Calculated properties

CaIrO3 (Pnma) was studied in r2SCAN+rVV10, where its theoretical band gap equals 0.0 eV. Experimentally, CaIrO3 (post-perovskite, Cmcm) has a band gap of 0.34 eV (resistivity). Within PET-MAD, harmonic, on a structure that the potential relaxed and DFT didn't, the thallium gallium tin selenide TlGaSn2Se6 (P1) (element: Tl) is found to have a lowest optical phonon at Γ (negative if imaginary) by a learned potential of 16 cm⁻¹, a highest phonon at Γ without the LO shift by a learned potential of 251 cm⁻¹, a lowest phonon among the waves that double the cell (negative if imaginary) by a learned potential of 11 cm⁻¹, a most imaginary phonon (negative, or 0 if there is none) by a learned potential of 0 cm⁻¹, a top of the phonon spectrum by a learned potential of 258 cm⁻¹ and a mean phonon frequency by a learned potential of 126 cm⁻¹. Within r2SCAN linear response, mean field, VReF6 (P4/mmm) is found to have a mean-field Néel temperature by linear response of 618 K. Within GGA-PBEsol, TcMnIr2 intermetallic (Pmma) is found to have a largest atomic moment of 2.21 μB, a magnetisation of 0.00 T, a size of the spin polarisation at Fermi level of 0.0 % and a lead of parallel spins over the best other order of -163 meV per magnetic atom. Within rev-vdW-DF2, BiAsSe3 (R3m) is found to have a depth of a free layer's highest filled level below the vacuum's of 5.91 eV, a net moment of a free layer of 0 μB per nm², a theoretical excess of a free layer's least direct gap over its band gap of 0.44 eV and a theoretical excess of a free layer's band gap over the crystal's of 0.46 eV. half-Heusler titanium cobalt antimonide was studied in GGA-PBEsol, where its theoretical smallest direct gap equals 1.791 eV. Within a learned potential, the hafnium cobalt silicide HfCo2Si2 (I4/mmm) (pair: Co Si) is found to have a cost of the cheapest exchange of two atoms by a learned potential, in cells that it relaxed and DFT didn't of 2.57 eV and a height of the lowest other order in the smallest cells, or in any if it lies clearly below the crystal, by a learned potential, in cells that it relaxed and DFT didn't of 254 meV per atom. Within GGA-PBEsol, Ge5C (I-4m2) (remark: without LO-TO splitting) is found to have a highest zone-center phonon frequency of 510 cm-1. Mg2Ga intermetallic (P-62m) was studied in r²SCAN, where its share of sunlight that a flat surface absorbs equals 27 %, its plasmonic quality −ε1/ε2 at 300 nm equals 2.60, its reflectance at 300 nm equals 81 %, its transmittance of daylight through a film 10 nm thick equals 9 %, its contrast of the reflectance between polarisations at 300 nm equals 1 points and its ratio of the second-greatest to the greatest of the three principal plasma energies equals 0.50. Within PET-OMat, quasi-harmonic to first order (on a structure that the potential relaxed and DFT didn't), the neodymium osmium boride NdOs2B2 (Fddd) is found to have a mean linear thermal expansion at 300 K by a learned potential of 5.0 10⁻⁶/K, a mean linear thermal expansion from 300 to 1000 K by a learned potential of 5.9 10⁻⁶/K, a thermal expansion along a at 300 K by a learned potential of 5.6 10⁻⁶/K, a thermal expansion along b at 300 K by a learned potential of 5.3 10⁻⁶/K and a thermal expansion along c at 300 K by a learned potential of 4.2 10⁻⁶/K. Within r2SCAN+rVV10, KGeBrCl2 (Pnma) is found to have a formation energy of -1.4 eV/atom. ThAuBi intermetallic (P-6m2) was studied in r2SCAN+rVV10, where its density equals 13.35 g/cm³, its energy above competing phases equals 266 meV/atom, its cohesive energy equals 4.70 eV/atom and its states at Fermi level equals 0.23 per eV per atom. the silver tantalum chloride AgTaCl7 (P-1) was studied in r2SCAN+rVV10, where its density equals 3.65 g/cm³, its energy above competing phases equals 23 meV/atom and its cohesive energy equals 3.57 eV/atom. the cesium antimonide Cs3Sb7 (R-3) was studied in r2SCAN+rVV10, where its theoretical band gap equals 1.1 eV. Within PBEsol with the coupling to phonons, ZrBeSi (P63/mmc) is found to have a Sommerfeld coefficient γ of 1.17 mJ/(mol K²). Y2O2BrCl (Pmma) was studied in GGA-PBE, where its net magnetic moment equals 0.0 μB/atom. the hafnium niobium germanide HfNbGe2 (R-3m) was studied in GGA-PBE, where its volume equals 19 Å³/atom. Within PW91, a (001) slab of beta-cobalt (20.8 Å thick) is found to have a theoretical band gap of 0.0 eV. When bulk Co (A1, Fm-3m) is measured, the band gap is 0 eV (metallic, no gap). (H3O)Br·H2O (Cm) was studied in r2SCAN+rVV10, where its density equals 2.31 g/cm³, its energy above competing phases equals 5 meV/atom and its cohesive energy equals 3.28 eV/atom. Experiment gives HBr(H2O)2 (solid, P21/c) a density of 2.11 g/cm³ (258 K). Within r²SCAN, rock-salt manganese(II) selenide is found to have a volume of 20 Å³/atom. In the lab, MnSe (Fm-3m) shows a volume of 20.66 Å³/atom (diffraction). Within r²SCAN, the sodium zinc beryllium fluoride NaZnBeF5 (C2/c) is found to have a net magnetic moment of 0.0 μB/atom. Within r²SCAN, the lutetium yttrium silver sulfide LuYAg2S4 (Imm2) is found to have an electronic permittivity by r2SCAN of 7.01. zinc-blende SiGe (F-43m) (-1.6% biaxial strain in the (001) plane) was studied in GGA-PBE, where its lowest optical phonon at the zone centre (negative if imaginary) equals 406.4 cm⁻¹. Within PET-OMAD-S+D3(BJ) (machine-learned potential), a sheet of CdMgCl4 (C2/m) (5 layers) is found to have a cleavage energy of 0.3 J/m2. cesium hexafluorotantalate(V) (Fm-3m) was studied in GGA-PBE, where its density equals 2.89 g/cm³, its energy above competing phases equals 2 meV/atom and its cohesive energy equals 5.27 eV/atom. aluminum metaphosphate (Cc) was studied in mBJ, where its hole mass (harmonic mean over directions) equals 3.663 m_e. Within r²SCAN, CoRhO(PO4) (C2/c) is found to have a largest atomic moment of 2.51 μB, a magnetisation of 0.00 T and a lead of parallel spins over the best other order of -28 meV per magnetic atom. layered LiCoO2 (R-3m) was studied in r²SCAN, where its bulk modulus equals 164 GPa. Measurements on LiCoO2 (R-3m) find a bulk modulus of 149.2 GPa. Hf2NiGa8 intermetallic (P4/mmm) was studied in GGA-PBE, where its largest spin moment on one atom equals 0.000 μB. Fe4NiAl8 intermetallic (R-3m) was studied in r²SCAN, where its density equals 4.28 g/cm³, its energy above competing phases equals 113 meV/atom, its cohesive energy equals 4.22 eV/atom and its states at Fermi level equals 0.33 per eV per atom. In3AsSe2S (Cm) was studied in a calculation of effective masses (r2SCAN on HSE06+D3's structure, without spin-orbit coupling), where its mean hole mass equals 0.48 mₑ, its density-of-states mass of the electrons equals 0.15 mₑ, its electron mass in the lightest direction equals 0.11 mₑ, its electron mass in the heaviest direction equals 0.22 mₑ, its electrons' distance to the next band at their edge equals 1.32 eV and its density-of-states mass of the holes equals 1.27 mₑ. rubidium bromate (R3m) was studied in HSE06, where its theoretical band gap equals 5.4 eV.